crystal  space group  functional  remark  result  lab value
hexagonal GdHS  P-6m2  DFT-PBE  -  largest atomic moment 6.76 μB; magnetisation 0.00 T; lead of parallel spins over the best other order -4 meV per magnetic atom  -
tetragonal HgMnV₂O₆  I4₁/amd  r2SCAN+U  -  largest atomic moment 3.97 μB; magnetisation 0.00 T; lead of parallel spins over the best other order -1 meV per magnetic atom  -
tetragonal ScVH₄  I4₁/amd  DFT-r2SCAN  -  largest atomic moment 1.41 μB; magnetisation 0.46 T; size of the spin polarisation at Fermi level 22 %; lead of parallel spins over the best other order 67 meV per magnetic atom  -
NaTi2O3  P-3m1  DFT-r2SCAN  -  largest atomic moment 0.61 μB; magnetisation 0.00 T; size of the spin polarisation at Fermi level 0.0 %; lead of parallel spins over the best other order -34 meV per magnetic atom  -
SmCo2Ge2  I4/mmm  DFT-r2SCAN  4f moments left out  largest atomic moment 1.02 μB; magnetisation 0.00 T; size of the spin polarisation at Fermi level 0.0 %; lead of parallel spins over the best other order -48 meV per magnetic atom  -
hexagonal Gd₂O₃  -  DFT-r2SCAN  -  largest atomic moment 6.84 μB; magnetisation 0.00 T; lead of parallel spins over the best other order -5 meV per magnetic atom  -
Li2Cr3O6  C2/m  DFT-r2SCAN  -  largest atomic moment 2.17 μB; magnetisation 0.00 T; size of the spin polarisation at Fermi level 0.0 %; lead of parallel spins over the best other order -5 meV per magnetic atom  -
tetragonal KBaMn₄P₄  P4/mmm  DFT-r2SCAN  -  largest atomic moment 3.56 μB; magnetisation 0.00 T; size of the spin polarisation at Fermi level 0.0 %; lead of parallel spins over the best other order -400 meV per magnetic atom  -
orthorhombic V₃AsN  Cmcm  DFT-r2SCAN  -  largest atomic moment 0.93 μB; magnetisation 0.00 T; size of the spin polarisation at Fermi level 0.0 %; lead of parallel spins over the best other order -14.9 meV per magnetic atom  -
tetragonal BaCuSi₂O₆  P4/mmm  DFT-r2SCAN  -  largest atomic moment 0.67 μB; magnetisation 0.00 T; lead of parallel spins over the best other order -8 meV per magnetic atom  -
tetragonal CrIrPtBe  P4mm  DFT-PBEsol  -  largest atomic moment 1.64 μB; magnetisation 0.00 T; size of the spin polarisation at Fermi level 0.0 %; lead of parallel spins over the best other order -80 meV per magnetic atom  -
FeO  P42/m  r2SCAN+U  -  largest atomic moment 3.34 μB; magnetisation 0.00 T; lead of parallel spins over the best other order -60 meV per magnetic atom  FeO (Fm-3m): ordered moment = 4.03 μB (for Fe, for the composition Fe₀.₉₉O, at 8 K, by neutron diffraction, on a powder)
La2CBr  P-3m1  DFT-r2SCAN  -  largest atomic moment 0.09 μB; magnetisation 0.07 T; size of the spin polarisation at Fermi level 27 %  -
triclinic Fe₅Nb₂O₁₂  P1  r2SCAN+U  the magnetic order is undecided  largest atomic moment 3.93 μB; magnetisation 0.77 T; lead of parallel spins over the best other order -81 meV per magnetic atom  -
rhombohedral NaVSe₂  R-3m  DFT-r2SCAN  -  largest atomic moment 1.87 μB; magnetisation 0.28 T; lead of parallel spins over the best other order 0.0 meV per magnetic atom  -
Sc6FeSb2  P-62m  DFT-r2SCAN  -  largest atomic moment 2.38 μB; magnetisation 0.05 T; size of the spin polarisation at Fermi level 56 %  -
UCoSb2  P4/nmm  DFT-r2SCAN  the magnetic order is undecided  largest atomic moment 2.34 μB; magnetisation 0.13 T; size of the spin polarisation at Fermi level 34 %; lead of parallel spins over the best other order -73 meV per magnetic atom  -
Fe2NiIr  I4/mmm  DFT-r2SCAN  -  largest atomic moment 3.14 μB; magnetisation 0.00 T; size of the spin polarisation at Fermi level 0.0 %; lead of parallel spins over the best other order -17 meV per magnetic atom  -
SrCr2O4  Fd-3m  DFT-r2SCAN  -  largest atomic moment 2.50 μB; magnetisation 0.80 T; lead of parallel spins over the best other order 3.8 meV per magnetic atom  -
KCo2Te2  I4/mmm  DFT-r2SCAN  the magnetic order is undecided  largest atomic moment 2.08 μB; magnetisation 0.00 T; size of the spin polarisation at Fermi level 0.0 %; lead of parallel spins over the best other order -0.6 meV per magnetic atom  -
cubic NbPtAl₂  Fm-3m  DFT-PBE  -  largest atomic moment 0.85 μB; magnetisation 0.26 T; size of the spin polarisation at Fermi level 42 %; lead of parallel spins over the best other order 3 meV per magnetic atom  -
BaPbCu2O4  I4mm  DFT-r2SCAN  -  largest atomic moment 0.47 μB; magnetisation 0.00 T; size of the spin polarisation at Fermi level 0.0 %; lead of parallel spins over the best other order -29 meV per magnetic atom  -
CaEuTi2O6  Cmmm  DFT-r2SCAN  the magnetic order is undecided  largest atomic moment 6.54 μB; magnetisation 0.69 T; size of the spin polarisation at Fermi level 73 %; lead of parallel spins over the best other order -1 meV per magnetic atom  -
monoclinic NaVW₂O₈  P2  DFT-r2SCAN  -  largest atomic moment 1.46 μB; magnetisation 0.00 T; lead of parallel spins over the best other order -5 meV per magnetic atom  -